lithium monosilicide (LiSi) (P4/mmm) by DFT (PBEsol) -> phonon-limited resistivity at 300 K along the best direction 5.04 μΩ cm, ratio of the highest to the lowest resistivity by direction 2.11, phonon-limited resistivity at 77 K by Ziman's formula 0.44 μΩ cm, rise of the phonon-limited resistivity with temperature at 300 K 0.41 % per K, Drude lifetime of the electrons at 300 K 9.8 fs, plasma energy in PBEsol 9.03 eV
Ca3Al2As4 (C2/c), interstitial H by the study of a defect (r²SCAN, against HSE06's band edges) -> formation energy of interstitial H⁺ at the valence-band top 1.07 eV
Li2Pt2ZnGe2 (Pmm2) by DFT (PBEsol) -> density 9.72 g/cm³, states at Fermi level 0.36 per eV per atom
alpha-trizinc diphosphide (P42/nmc) by DFT (r2SCAN) -> volume 18.3 Å³ per atom [experiment: volume 18.59 Å³/atom (diffraction)]
Ca2NiRhN2 (Pmmm) by DFT (r2SCAN) -> phonon-limited resistivity at 300 K along the best direction in r2SCAN 3.60 μΩ cm, ratio of the highest to the lowest resistivity by direction in r2SCAN 25.26, phonon-limited resistivity at 77 K by Ziman's formula in r2SCAN 0.95 μΩ cm, rise of the phonon-limited resistivity with temperature at 300 K 0.41 % per K, Drude lifetime of the electrons at 300 K in r2SCAN 29.4 fs, plasma energy in r2SCAN 4.99 eV
VTe2, sheet, two layers, parallel, Te over a hollow by rev-vdW-DF2 -> largest spin moment on one atom 0.929 μB
MoI2F6 (Fmm2) by optB86b-vdW -> formation energy -2.01 eV per atom
K5Sb4 (C2/m) by r²SCAN+rVV10 -> density 3.25 g/cm³, energy above competing phases -6 meV/atom, cohesive energy 2.33 eV/atom, states at Fermi level 0.20 per eV per atom